{"compound": "Ba2Au3", "space_group": "R-3m, no. 166", "method": "HSE06", "softest optical mode frequency at q = 0 (negative if unstable) [cm-1]": 38.84}
{"compound": "C14H6CoKN2O8", "space_group": "I4_1/a, no. 88", "method": "r2SCAN+rVV10", "K 3p PDOS per atom integrated over occupied states": 6.0, "barycentre of the filled part of the K 3p band referenced to the valence band edge E_v [eV]": -11.52, "Co 3d PDOS per atom integrated over occupied states": 7.3, "barycentre of the filled part of the Co 3d band referenced to the valence band edge E_v [eV]": -1.31, "C 2p PDOS per atom integrated over occupied states": 2.5, "barycentre of the filled part of the C 2p band referenced to the valence band edge E_v [eV]": -5.55}
{"compound": "3C-SiC", "space_group": "F-43m", "system": "B on C's site next to a vacancy of Si", "method": "HSE06", "remark": "B_C–v_Si(0) can rearrange into a lower defect; B_C–v_Si(-1) can rearrange into a lower defect", "acceptor level (0/-) above E_v [eV]": 1.17, "acceptor level (0/-) below E_c [eV]": 1.06}
{"compound": "LaNi(010)", "space_group": "Cmcm, no. 63", "method": "RPBE", "DFT (RPBE) adsorption energy for O* [eV]": -1.81, "DFT (RPBE) adsorption energy for C* [eV]": 2.02, "RPBE adsorption energy of C relative to that of O [eV]": 3.825}
{"compound": "In2Ge2O7", "space_group": "Fd-3m", "system": "Ge vacancy", "method": "HSE06", "transition level (0/2-) above E_v [eV]": 2.28, "transition level (0/2-) below E_c [eV]": 0.81, "transition level (2-/4-) above E_v [eV]": 2.91, "transition level (2-/4-) below E_c [eV]": 0.18}
{"compound": "TiCo4Ir", "space_group": "F-43m, no. 216", "method": "r2SCAN", "ε_2^inter(3 eV)": 21, "ε_2^inter(5 eV)": 7.7}
{"compound": "glassy Zr0.85Hf0.15O2", "method": "r2SCAN", "remark": "a learned potential made the glass", "dielectric constant κ (static)": 22.018}
{"compound": "gallium telluride", "space_group": "R-3m, no. 166", "method": "vdW-DF3-opt2", "cell volume per atom [A^3/atom]": 31, "experiment": "GaTe (C2/m): volume 29.94 Å³/atom (diffraction)"}